| compound | space group | theory | ΔE_f [eV atom⁻¹] | experiment |
|---|---|---|---|---|
| Dy4Cr3Si6 | R-3m | GGA-PBE | 0.13 | - |
| Hg2P2Se6 | C2/m | vdW-DF3-opt2 | -0.07 | - |
| BaMgSi | P4/nmm | r²SCAN | -0.48 | - |
| paraelectric LiNbO3 | R-3c | HSE | -2.63 | LiNbO3 (rhombohedral, R3c): formation enthalpy -2.782 eV/atom (powder, 298 K, oxide melt solution calorimetry with thermochemical cycle) |